Within GGA-PBE, Ge$_3$N$_4$ [I$\bar{4}$3d] is found to have a mean electronic dielectric constant ε$_∞$ of 5.880, a direction-averaged n(0) of 2.425 and a birefringence Δn (n$_e$ − n$_o$) of 0.000. In experiments on Ge3N4 (Fd-3m), the refractive index is 2.4 (Brillouin scattering combined with laser ultrasonics). Within vdW-DF-cx, NbSe$_2$ (niobium selenide) [P$\bar{6}$m2] is found to have a magnetic moment of 0.00 Bohr magnetons per atom. CsNiO2 [I4/mcm] was studied in r2SCAN meta-GGA (remark: the magnetic order is undecided), where its max. atomic moment equals 1.18 μB, its μ$_{0M}$ equals 0.34 T, its magnitude of the spin polarisation P at the Fermi energy equals 68 % and its E(lowest non-FM order) − E(FM) equals 0.0 meV per magnetic atom. Within PBE+D3(BJ), a 2D form of 3R-Se$_2$Ta [R3m] (1L nanosheet) is found to have a cleavage energy E$_{cl}$ of 0.57 J/m^2. Within r2SCAN+rVV10, ordered AgI$_{0.5}$Cl$_{0.5}$ [P3m1] is found to have a m$_h$* along the heaviest direction of 5.03 m_e, an energy separation to the next band at the valence band maximum of 0.00 eV, a closest approach in energy of the next band to the lowest conduction band in the vicinity of the CBM of 2.13 eV, a smallest energy separation to the next band among states near the valence band maximum of 0.00 eV and an average effective mass of the heavier carrier of 1.11 m_e. Within r2SCAN meta-GGA, CuGeLaSeTe$_2$ [Cmcm] is found to have an ion-clamped dielectric constant of 14.70. Within r2SCAN meta-GGA, the Li-Sn compound Li$_9$Sn [I4$_1$/a] is found to have a magnetic moment of 0.00 Bohr magnetons per atom. pyrite FeS2 [Pa-3] was studied in PET-OMAD-S (machine-learned potential), where its incompressibility equals 168 GPa. Experiment gives it a bulk modulus of 148 GPa (pyrite, 298 K, Drickamer press XRD compression). ordered Nb$_{0.75}$Ta$_{0.25}$N [P$\bar{6}$m2] was studied in r2SCAN meta-GGA, where its lowest optical-branch frequency at the BZ center (negative for an imaginary mode) equals 110.9 cm⁻¹. Within GGA-PBE, EuCuBeSi$_2$ (europium copper beryllium silicide) [P4/nmm] is found to have a max. atomic moment of 6.57 μB, a μ$_{0M}$ of 0.00 T, a magnitude of the spin polarisation P at the Fermi energy of 0.0 % and an E(lowest non-FM order) − E(FM) of -14 meV per magnetic atom. Within GGA-PBEsol, half-Heusler CoNbSb (remark: without LO-TO splitting) is found to have a highest phonon wavenumber at q = 0 (without LO–TO splitting) of 232 cm⁻¹. Within r2SCAN+U+rVV10, Li$_{13}$Cr$_5$O$_{18}$ (lithium chromium oxide) [Fddd] (remark: the magnetic order is undecided) is found to have a max. atomic moment of 1.70 μB, a μ$_{0M}$ of 0.20 T and an E(lowest non-FM order) − E(FM) of -1 meV per magnetic atom. Within r2SCAN+U, NiCoAl$_2$O$_6$ (nickel cobalt aluminum oxide) [R3] is found to have a volumetric mass density of 5.03 g/cm³ and a ΔE vs. competing phases of 57 meV per atom. the Y-Co compound YCo$_5$ [P6/mmm] (double counting: fixed, kelvin: 600) was studied in PBEsol+DMFT at 600 K with a fixed double counting, paramagnetic, where its paramagnetic DMFT band gap equals 0.0 eV, its ratio of the DMFT effective mass to the band mass equals 2.2, its coefficient of the T-linear electronic heat capacity per formula unit in DMFT equals 88.5 mJ/(mol K²), its maximum persistent local magnetic moment along one axis in the paramagnetic state (DMFT) equals 0.8 μB and its largest single-axis instantaneous local moment from dynamical mean-field theory equals 1.58 μB. CaLu2PbPo2 [P-3m1] was studied in GGA-PBEsol, where its ΔH$_f$ equals -0.89 eV atom⁻¹. Within r2SCAN meta-GGA, Cu$_3$O$_2$ (copper oxide) [I$\bar{4}$2d] is found to have a magnetic moment of 0.00 Bohr magnetons per atom. Within DFT-LDA, the Mo-Ru-Al compound MoRu$_2$Al [Fm$\bar{3}$m] is found to have a lowest optical-branch frequency at the BZ center (negative for an imaginary mode) of 152.5 cm⁻¹. Within GGA-PBE, Rh2Be17 [P-6m2] is found to have a magnetic moment of 0.00 Bohr magnetons per atom. ferroelectric LiNbO3 [R3c] (-1.5% biaxial strain in the (0001) plane) was studied in HSE06 hybrid DFT, where its calculated bandgap equals 4.88 eV. Measurements on unstrained LiNbO3 (R3c) find a band gap of 4.0 eV (approximate). Within r2SCAN+rVV10, BrSV [P$\bar{3}$m1] is found to have a ΔH$_f$ of -1.14 eV atom⁻¹. Al$_3$PSe$_3$ [C222$_1$] was studied in DD-RSH-CAM with spin-orbit coupling, where its calculated bandgap equals 2.70 eV. Hf3ZrN4 [Pm-3m] was studied in r2SCAN meta-GGA, where its volumetric mass density equals 12.11 g/cm³, its ΔE vs. competing phases equals 51 meV per atom, its cohesive energy of the solid equals 7.38 eV atom⁻¹ and its N(E$_F$) equals 0.31 per eV per atom. Li$_2$CuAs (lithium copper arsenide) [P6$_3$/mmc] was studied in rSCAN, where its electronic density of states near the Fermi level (within about 0.2 eV) equals 0.075 states/eV per atom. Within r2SCAN+D3(BJ), ordered Cd$_{0.5}$Zn$_{0.5}$Se [P3m1] is found to have a calculated smallest direct gap of 1.273 eV. In experiments on Cd0.5Zn0.5Se (alloy, F-43m), the band gap is 2.1 eV (experimental value quoted from Adachi's 2009 compilation). CuNi2Pd3Te4 [Cm] (no spin) was studied in r2SCAN meta-GGA, where its ΔH$_f$ equals -0.23 eV atom⁻¹. PbZrO3 [Pnma] was studied in HSE06@PBE, where its calculated smallest direct gap equals 3.796 eV. Within r2SCAN meta-GGA, HfSi2 [Pmmn] is found to have a mean atomic volume of 16.3 Å³ per atom. When HfSi2 (Cmcm) is measured, the volume is 16.23 Å³/atom (diffraction). Within optB86b-vdW, Ta2RhAl5 [P4/mmm] is found to have an electronic density of states near the Fermi level (within about 0.2 eV) of 0.586 states/eV per atom. Within r2SCAN+U, CuMg$_2$NiO$_4$ (copper magnesium nickel oxide) [P2/m] is found to have a volumetric mass density of 5.20 g/cm³ and a ΔE vs. competing phases of 64 meV per atom. KSn2Br5 [I4/mcm] was studied in HSE06 hybrid DFT, where its calculated smallest direct gap equals 3.28 eV. Within r2SCAN meta-GGA, the Sr-Pd compound SrPd$_5$ [P6/mmm] is found to have a ΔH$_f$ of -0.38 eV atom⁻¹. beta-cristobalite O$_2$Si [I$\bar{4}$2d] (P = 2 GPa) was studied in GGA-PBEsol, where its cell length a equals 4.804 Å, its c-axis lattice parameter equals 7.303 Å, its volumetric mass density equals 2.368 g/cm³, its mean distance to the closest neighbouring atom equals 1.621 Å, its shortest Si nearest-neighbour distance equals 1.621 Å and its first-shell Si bond distance (max.) equals 1.621 Å. Experiment gives O2Si (hexagonal quartz-like) at ambient pressure a density of 2.65 g/cm³. Experiment gives O2Si (β-cristobalite, I-42d) at ambient pressure a = 5.07, c = 7.17 Å.